First-principles data

zinc germanate (Zn2GeO4) (R-3) by SCAN => formation energy -1.72 eV/atom
A15 niobium stannide by PET-OMat (a learned potential that was trained on PBE), at its own relaxed structure and not DFT's => formation energy -0.18 eV/atom [experimental value: NbSn0.3333 (alloy, Pm-3n): formation enthalpy = -21.59 kJ/mol, or -0.1678 eV/atom (298 K, Knudsen effusion mass spectrometry at high temperature)]